First-principles data

## NaPd$_2$Y [Fm$\bar{3}$m, #225]
r2SCAN results
volume: 19.7 Å³/atom

## GeMgZr [I4/mmm, #139]
PBE results
volume: 19.2 Å³/atom

## ordered KMgSb$_{0.25}$P$_{0.75}$ [I4mm, #107]
PBEsol results
volume: 26.4 Å³/atom

## elemental lead [Fm$\bar{3}$m, #225], at 1 GPa
AM05 results
volume: 30.4 Å³/atom
measured: Pb (Fm-3m) at ambient pressure: volume = 30.32 Å³/atom (diffraction)

## B3 aluminium arsenide
PET-MAD-S 1.6+D3(BJ) (machine-learned potential) results
volume: 22.6 Å³/atom
measured: volume = 22.67 Å³/atom (diffraction)

## Ac$_2$CuRbS$_3$Se [Cmcm, #63]
r2SCAN results
volume: 29.7 Å³/atom

## MnN$_5$Nb$_4$ [Cmcm, #63]
r2SCAN results
volume: 10.6 Å³/atom

## Bi$_2$In$_3$ [P$\bar{3}$m1, #164]
rev-vdW-DF2 results
volume: 32.8 Å³/atom